{"compound": "cubic V₃Si(100) on tetragonal BaS₃(001)", "method": "r2SCAN+rVV10", "shortest nearest-neighbour distance across the interface [Å]": 2.30, "interface dipole (ID) [eV]": -0.65}
{"compound": "cubic MgS(100)/trigonal CaMg₂As₂(0001) stack", "method": "r2SCAN+rVV10 with HSE06 band edges", "valence band offset ΔEv (positive if lower in CaMg₂As₂) [eV]": -1.89, "conduction band offset ΔEc (positive if lower in CaMg₂As₂) [eV]": 0.100}
{"compound": "orthorhombic zinc beryllium telluride (ZnBeTe₂)", "space_group": "Pmn2₁", "system": "conduction electrons", "method": "r2SCAN with spin–orbit coupling", "maximum power factor divided by relaxation time at 300 K [×10¹⁰ W/(m K² s)]": 22, "maximum power factor divided by relaxation time at 600 K [×10¹⁰ W/(m K² s)]": 61, "maximum power factor divided by relaxation time at 900 K [×10¹⁰ W/(m K² s)]": 110}
{"compound": "NiSi(212)/Si(001) interface with Pt substituted for Ni", "system": "2D concentration of 0.56×10¹⁴ atoms per cm²", "method": "r2SCAN", "remark": "an idealized interface; this method failed its lab check", "change in n-type Schottky barrier height (doped − undoped) [eV]": 0.00}
{"compound": "HfZr2P", "space_group": "P42/n", "system": "(101) surface", "method": "r2SCAN", "specific surface energy [J m-2]": 1.92}
{"compound": "monoclinic yttrium rhodium germanide (YRhGe₃)", "space_group": "P2/m", "method": "r2SCAN", "R at λ = 450 nm [%]": 46, "R at λ = 550 nm [%]": 45, "R at λ = 633 nm [%]": 45, "R at λ = 650 nm [%]": 45}
{"compound": "monoclinic Ni₄GeSi₃", "space_group": "Pm", "system": "(001)-oriented surface, terminated by Ge over Ni and, on the other side, terminated by Si over Ni, Ni, Si and Si", "method": "r2SCAN", "averaged surface energy E_surf [J m-2]": 1.64, "average of the principal surface stresses (mean of both faces, tension positive) [N/m]": 0.8}
{"compound": "orthorhombic Cd₄OS₃", "space_group": "Pmn2₁", "system": "(100)-oriented surface, terminated by Cd₂OS over Cd, from the bulk band edges", "method": "r2SCAN", "surface EA [eV]": 4.77}
{"compound": "rhombohedral ZnAlSbTe", "space_group": "R3m", "method": "r2SCAN+rVV10", "modulus of elasticity in shear [GPa]": 29, "modulus of elasticity [GPa]": 73}
{"compound": "tetragonal Ti₂Au₂AlTl intermetallic", "space_group": "P4̄m2", "method": "HSE06", "formation enthalpy [eV/atom]": -0.25}
{"compound": "AlP(001)/Zn interface", "method": "r2SCAN with HSE06 band edges", "remark": "this method failed a lab check: a barrier's change between two contacts on one III–V crystal; this method failed a lab check: a barrier's change between two nitrides or other such compounds on Si or Ge", "φBn [eV]": 0.809, "φBp [eV]": 1.45}
{"compound": "cubic HfZn intermetallic", "space_group": "Pm3̄m", "method": "r2SCAN", "modulus of elasticity in shear [GPa]": 55, "modulus of elasticity [GPa]": 143}
{"compound": "C6H8O2", "space_group": "C2/c", "experiment": "volume 9.31 Å³/atom (150 K, diffraction)", "method": "PET-OMat-S+D3(BJ) (machine-learned potential)", "atomic volume [Å3/atom]": 8.8}
{"compound": "orthorhombic Mn₅Fe₃ intermetallic", "space_group": "Cmmm", "method": "r2SCAN", "elastic stiffness constant C44 [GPa]": 88.9, "elastic stiffness constant C55 [GPa]": 127, "elastic stiffness constant C66 [GPa]": 96.8}
{"compound": "Ti2FePt9", "space_group": "P4/mmm", "method": "PBEsol", "remark": "not the ground state", "net spin moment [μ_B/atom]": 0.40}
{"compound": "trigonal lithium nickel copper nitride (Li₄NiCuN₂)", "space_group": "P3̄m1", "system": "u: 8.9, double counting: fixed, bands: r2scan, kelvin: 600", "method": "r2SCAN+DMFT at 600 K with U = 8.9 eV and a fixed double counting", "magnetic-ion contribution to the states at the poorer edge of the DMFT gap (0 if there is no gap or a wide band sets it) [%]": 53}
{"compound": "Zr6CuAs2", "space_group": "P-62m", "method": "r2SCAN", "incompressibility [GPa]": 127}
{"compound": "InF", "space_group": "Pnma", "method": "r2SCAN+rVV10", "R at λ = 450 nm [%]": 35, "R at λ = 550 nm [%]": 31, "R at λ = 633 nm [%]": 30, "R at λ = 650 nm [%]": 30}
{"compound": "rutile GeO₂", "system": "V_O–N_O complex", "method": "PBE0", "charge-state transition level (+1/+2) referenced to the VBM [eV]": 1.64, "charge-state transition level (-1/+1) referenced to the VBM [eV]": 3.54}
{"compound": "cinnabar-type HgSe", "space_group": "P3221", "system": "+2.4% shear strain between [11-20] and [1-100]", "method": "PET-OMat-S+D3(BJ) (machine-learned potential)", "strain energy [meV atom⁻¹]": 0.706, "shear stress σs [GPa]": 0.375}
{"compound": "orthorhombic zinc cadmium telluride (Zn₃CdTe₄)", "space_group": "Amm2", "method": "SOGGA11", "average high-frequency dielectric constant": 6.683, "n_avg (long-wavelength limit, mean over directions)": 2.585}
{"compound": "tetragonal magnesium ruthenium silicide (MgRuSi)", "space_group": "I4mm", "method": "r2SCAN", "small-sphere absorption in water over the 400–700 nm range [μm²/μm³]": 8.5, "small-sphere absorption in water over the 700–1350 nm range [μm²/μm³]": 1.5}
{"compound": "orthorhombic thallium gallium chloride (Tl₂GaCl₃)", "space_group": "Immm", "method": "r2SCAN+rVV10", "average atomic basin volume of thallium from Bader analysis [Å³]": 31.5, "average atomic basin volume of gallium from Bader analysis [Å³]": 24.3, "average atomic basin volume of chlorine from Bader analysis [Å³]": 31.6}
{"compound": "Li5MgIn2", "space_group": "I4/mmm", "method": "r2SCAN", "calculated bandgap energy [eV]": 0.00}